Calculated properties

PuRh3 in Pm-3m / r2SCAN / volume 16 Å³ per atom; vs experiment: volume 16.51 Å³/atom (diffraction)
tetragonal HfPt9Al2 in P4/mmm, No. 123 / r2SCAN / volume 15 Å³ per atom
HfZrMoNi in F-43m / r2SCAN / volume 17 Å³ per atom
triclinic Cu2RuS3 in P1, No. 1 / r2SCAN+rVV10 / volume 15 Å³ per atom